## Na<sub>4</sub>Ti<sub>5</sub>O<sub>12</sub> (sodium titanium oxide) (space group C2/m, no. 12), conduction electrons
HSE06+SOC results
900 K Seebeck coefficient when doped to 1e+18 carriers per cubic centimeter: -819 μV/K
900 K Seebeck coefficient when doped to 1e+19 carriers per cubic centimeter: -621 μV/K
900 K Seebeck coefficient when doped to 1e+20 carriers per cubic centimeter: -422 μV/K
900 K Seebeck coefficient when doped to 1e+21 carriers per cubic centimeter: -226 μV/K

## RbLiTeCl<sub>6</sub> (space group P312, no. 149)
r2SCAN meta-GGA results
total (electronic + ionic) dielectric constant: 8.7

## KYSe2 (space group P-3m1)
DFT (PBEsol) results
lowest Γ-point phonon frequency excluding acoustic modes (imaginary reported as negative): 81.79 cm-1
relative permittivity ε<sub>r</sub> (electronic contribution, averaged over directions): 5.591
static refractive index n(0) averaged over directions: 2.365
signed birefringence (n<sub>ε</sub> − n<sub>ω</sub>): -0.351

## Mo<sub>3</sub>WS<sub>4</sub>Se<sub>4</sub> (space group P1, no. 1)
r2SCAN+D3(BJ) results
average nearest-neighbor distance around W (CN = 6): 2.463 Å

## Ba<sub>2</sub>Au<sub>4</sub>GaSi<sub>3</sub> (barium gold gallium silicide) (space group P-4m2, no. 115)
r2SCAN meta-GGA results
CIELAB lightness: 78
color coordinate a*: -3
b* value: 6
colour coordinate C* (CIELAB): 6

## C<sub>3</sub>H<sub>4</sub>FeO<sub>5</sub> (space group Pc, no. 7)
r2SCAN+U+rVV10 results
second-order elastic constant C<sub>11</sub>: 35.3 GPa
second-order elastic constant C<sub>12</sub>: 13.7 GPa
second-order elastic constant C<sub>13</sub>: 17.4 GPa
second-order elastic constant C<sub>22</sub>: 39.4 GPa
second-order elastic constant C<sub>23</sub>: 17.1 GPa
second-order elastic constant C<sub>33</sub>: 41.4 GPa

## Cr4N3 (space group I4/mmm)
DFT-LDA results
remark: doubtful
magnetization M: 0.20 μ_B/atom

## Pd3Ag2S (space group P4132)
r2SCAN meta-GGA results
shear modulus G: 23.4 GPa
elastic modulus (E): 66.0 GPa
Poisson ratio (ν): 0.41
calculated density: 9.75 g cm⁻³
hydrostatic bulk modulus: 124 GPa
universal anisotropic index: 0.42
lab value: density = 9.9 g/cm³ (coldwellite, calculated from X-ray cell)

## SnGeO<sub>3</sub> (space group R-3, no. 148), (0001)-oriented surface
r2SCAN meta-GGA results
surface ionization potential: 5.50 eV

## KAg2F3 (space group Cmc21)
HSE06 hybrid DFT results
computed direct band gap: 2.52 eV
computed band gap including spin-orbit coupling: 2.42 eV

## CdZnSi<sub>2</sub>As<sub>4</sub> (space group I-4, no. 82), (001)-oriented surface, outermost layer a half-occupied layer of As, subsurface CdSi, from the bulk band edges
r2SCAN meta-GGA results
surface ionization potential: 5.38 eV

## Hf-Co compound HfCo<sub>8</sub> (space group I4/mmm, no. 139)
r2SCAN meta-GGA results
volume per atom: 11.7 A^3/atom

## SrSc<sub>2</sub>O<sub>4</sub> (strontium scandium oxide) (space group C2/m, no. 12)
vdW-DF2 results
electron effective mass m*: 1.95 mₑ

## C6H12CaMnO12 (space group C2/c), (11-1) surface, ending in H (out of CaCH2O) over O, HO (out of H2O), H (out of H2O), CaCHO (out of CaCH2O) and HO, from the bulk band edges
r2SCAN+U+rVV10 results
surface ionization potential: 5.83 eV

## RbCu<sub>3</sub>O<sub>2</sub> (rubidium copper oxide) (space group P-3m1, no. 164)
r2SCAN meta-GGA results
shear modulus G: 9 GPa
elastic modulus (E): 24 GPa

## Pd<sub>6</sub>Pt<sub>2</sub>Sb (palladium platinum antimonide) (space group Immm, no. 71)
r2SCAN meta-GGA results
CIELAB lightness: 84
color coordinate a*: 0.00
b* value: 3
colour coordinate C* (CIELAB): 3

## Ba2YTiO6 (space group Fm-3m)
r2SCAN meta-GGA results
absorption cross section per particle volume (C<sub>abs</sub>/V) for a small sphere immersed in water, 400 to 700 nm: 1.6 μm²/μm³
absorption cross section per particle volume (C<sub>abs</sub>/V) for a small sphere immersed in water, 700 to 1350 nm: 2.8 μm²/μm³

## ZrPd<sub>9</sub>Te<sub>2</sub> (zirconium palladium telluride) (space group P4/mmm, no. 123)
r2SCAN meta-GGA results
ε<sub>2</sub> at 3 eV excluding the intraband (Drude) term: 13
ε<sub>2</sub> at 5 eV excluding the intraband (Drude) term: 8.3

## Ni<sub>8</sub>Si<sub>2</sub>P (space group Immm, no. 71)
r2SCAN meta-GGA results
absorption cross section per particle volume (C<sub>abs</sub>/V) for a small sphere immersed in water, 400 to 700 nm: 20 μm²/μm³
absorption cross section per particle volume (C<sub>abs</sub>/V) for a small sphere immersed in water, 700 to 1350 nm: 4.6 μm²/μm³

## beta-SiB<sub>3</sub>
GW (G0W0 from r2SCAN) results
computed direct band gap: 2.26 eV
renormalisation factor Z at the valence-band maximum: 0.78
Z factor at the conduction band edge: 0.78
lab value: band gap = 2.0 eV (diffuse reflectance)

## V5Ru4Ir (space group P4/mmm)
r2SCAN meta-GGA results
heat of formation: -0.31 eV atom⁻¹

## Ti<sub>3</sub>NiIr<sub>2</sub>In<sub>2</sub>Al (space group Amm2, no. 38)
r2SCAN meta-GGA results
volume per atom: 15.9 A^3/atom

## SbOSe (space group C2/m, no. 12)
the Bethe-Salpeter equation (on r2SCAN's bands) results
BSE binding energy of the lowest singlet exciton: 0.241 eV
energy spacing from the lowest singlet exciton (S<sub>1</sub>) to the first nondark one: 0.000 meV
singlet–triplet energy gap ΔE<sub>ST</sub>: 264.5 meV

## WReSe<sub>4</sub> (tungsten rhenium selenide), 2D slab
r2SCAN meta-GGA results
electron work function: 4.39 eV